Computed values

With HSE06 hybrid DFT, we obtain for AgInSiSe4 (110) [I-4, No. 82] (terminated by half a layer of Se over In, from the bulk band edges) a CBM depth below vacuum of 3.6 eV. Calculations on YBi3S6 [P2_1/m, No. 11] with r2SCAN+rVV10 yield a compression modulus of 48 GPa. With r2SCAN meta-GGA, we obtain for Cs2RbCrH6 [Fm-3m, No. 225] a mean Bader basin volume V_Bader of Cs of 36.9 Å^3, a mean Bader basin volume V_Bader of Rb of 27.0 Å^3, a mean Bader basin volume V_Bader of Cr of 11.5 Å^3 and a mean Bader basin volume V_Bader of H of 12.2 Å^3. Calculations on P4/nmm BaHBr(001) on P-4m2 InGaAs2(100) [zincblende (110)] with r2SCAN+rVV10 yield a work of separation of 0.22 J/m2, a minimum distance across the interface d_min of 3.13 Å and an interface dipole of 0.05 eV. Calculations on Ti6SnTe2 [P-62m, No. 189] with mBEEF yield a DOS near EF (about ±0.2 eV) of 0.938 states/eV per atom, a spin polarization near the Fermi level of 46.43 % and a maximum spin magnetic moment on a single atom of 0.515 Bohr magnetons. With DFT (PBEsol), we obtain for CeCo3B2 [P6/mmm, No. 191] a volume per atom of 11 Å³ per atom. When it is measured, the volume is 11.23 Å³/atom (diffraction). Calculations on arsenic on the zinc site in SrZn2(AsO4)2 [P2_1/c, No. 14] (4e (0.43, 0.07, 0.72), under optimal growth conditions for forming this defect) with r2SCAN with HSE06 band edges (remark: further charges may be stable) yield an E_f(q = +1, EF = E_VBM) of -1.39 eV. Calculations on LiFe4CrO8 [C2/m, No. 12] with r2SCAN+U yield a hull distance of 13 meV/atom and a density ρ of 4.75 g/cm³. Calculations on Au7Ni3 [C2/m, No. 12] with N12 yield a DOS near EF (about ±0.2 eV) of 0.692 states/eV per atom. With DFT-LDA, we obtain for Ni6FeSb [Cmmm] (remark: doubtful: it includes the strain energy of another functional's geometry) a formation energy from the elements of -0.1 eV/atom. Calculations on MgNb2S4 [Pnnm, No. 58] (T/K = 300) with r2SCAN meta-GGA yield a median vg (heat carriers, highest-κ direction) of 2.8 km s⁻¹ and a median phonon lifetime (heat-carrying modes, κ_max direction) of 12 ps. With r2SCAN+D3, we obtain for a-Si–As–Se (7 at.% Si, 9 at.% As and 84 at.% Se) (remark: a learned potential made the glass) a computed band gap excluding tail states of 1.710 eV. Calculations on Ba6Ga2O8(O2) [I4/m, No. 87] with r2SCAN meta-GGA yield a volume per atom of 18 Å³ per atom. Calculations on the oxygen vacancy in CaB5O8(OH)·H2O [P2_1/c, No. 14] (on the 4e position, fractional coordinates 0.39, 0.67, 0.28) with DD-RSH-CAM yield a trap level Et − Ev (2+/0) of 3.82 eV and a trap depth Ec − Et (2+/0) of 6.32 eV. Calculations on the rhodium vacancy in La2YRhO6 [P2_1/c, No. 14] (growth conditions giving the lowest defect formation energy) with r2SCAN with HSE06 band edges (remark: further charges may be stable) yield an E_f(q = -2, EF = E_VBM) of 5.15 eV and an E_f(q = -3, EF = E_VBM) of 6.01 eV. Calculations on Cu6FeGeSe8 [F-43m, No. 216] with r2SCAN + SOC yield a mL(Cu) with spins along the a direction of 0.007 Bohr magnetons and a mL(Fe) with spins along the a direction of 0.063 Bohr magnetons. Calculations on norsethite barium magnesium carbonate [R-3m, No. 166] with r2SCAN meta-GGA yield a computed band-gap energy of 4.7 eV. With HSE06 hybrid DFT, we obtain for CaZnSnF6 [P312, No. 149] a computed band-gap energy of 4.9 eV. Calculations on neutral iridium on the tin site (site 2 of 3) in Sr2Ir3AgSn4 [P-4m2, No. 115] (supercell size: 30 atoms, reference: pure elements) with HSE06 hybrid DFT (remark: doubtful: it includes the strain energy of another functional's geometry) yield an E_form of 1.9 eV. With r2SCAN meta-GGA, we obtain for Mg3CdO4 [P4/nmm] a computed direct band gap of 3.327 eV. With r2SCAN meta-GGA, we obtain for Y2NiIn8 [P4/mmm] a principal component of the electric field gradient at the nickel site of -0.98 ×10²¹ V/m², a ηQ(Ni) of 0.00, an absolute value of the nuclear quadrupole coupling constant of nickel of 3.85 MHz and a highest Ni NQR frequency of 1.92 MHz. Calculations on beta-RuP4 [P-1] with r2SCAN meta-GGA yield a formation energy from the elements of -0.5 eV/atom. With HSE06 hybrid DFT, we obtain for the (100) surface of In2Se5 [I4/m] (ending in 2 Se over In2Se, from the bulk band edges) a surface ionization potential of 6.5 eV. With r2SCAN meta-GGA, we obtain for Zn2Ga5Al2 [Ima2, No. 46] a ρ × λ (worst axis) of 14.9 ×10⁻¹⁶ Ω m². Calculations on RbGdCdTe3 [Cmcm, No. 63] with r2SCAN+rVV10 shifted to the HSE06 gap yield a computed absorption onset relative to the band gap of 0.26 eV, a threshold energy for direct absorption of 10 per micrometer of 2.90 eV, a 589 nm absorption coefficient due to k-conserving transitions of 0.00 per μm and a photovoltaic efficiency limit of a 0.5 μm film from direct optical transitions of 11.9 %. Calculations on InSnSb [P3m1, No. 156] with PBEsol + SOC yield a relative increase in electrical resistivity with temperature at room temperature of 0.34 % per K, a ρ(77 K) of 4.2 μΩ-cm, a 8 nm wire resistivity at room temperature along the best of three axes of 37 μΩ-cm, a current-weighted carrier mean free path ℓ (300 K) of 8.1 nm, a Drude relaxation time at room temperature of 6.4 fs and an electron thermal conductivity ke at room temperature (WF law) of 39 W/(m·K). With HSE06 hybrid DFT, we obtain for C8H14CoO12 [P-1] a computed lowest direct bandgap of 3.15 eV. Calculations on Ba3Y2TcO9 [P-3m1, No. 164] with r2SCAN meta-GGA yield a μ0M of 0.051 T and a spin polarisation P(EF) of 100 %. Calculations on HfPdPt2 [P4/mmm, No. 123] with r2SCAN meta-GGA yield a G of 110 GPa, an E of 286 GPa, a Poisson's ratio σ of 0.30, a density ρ of 17.5 g/cm³, a bulk modulus under hydrostatic loading of 233 GPa and a universal anisotropy of 0.20. With vdW-DF-cx, we obtain for caesium tetrachloromercurate (Cs2HgCl4) [Pnma, No. 62] an a of 9.882 Å, a length of lattice vector b of 7.483 Å and a c lattice constant of 13.325 Å. Measurements on it find a = 9.789, b = 7.541, c = 13.418 Å (diffraction, on the paper's own axes). Calculations on Cu2ZnI4 [I-42m, No. 121] with DFT (PBEsol) yield a static dielectric constant κ of 7. Calculations on La15MoO16Se4S8 [Pmm2, No. 25] with r2SCAN meta-GGA yield a G of 34 GPa and an E of 89 GPa.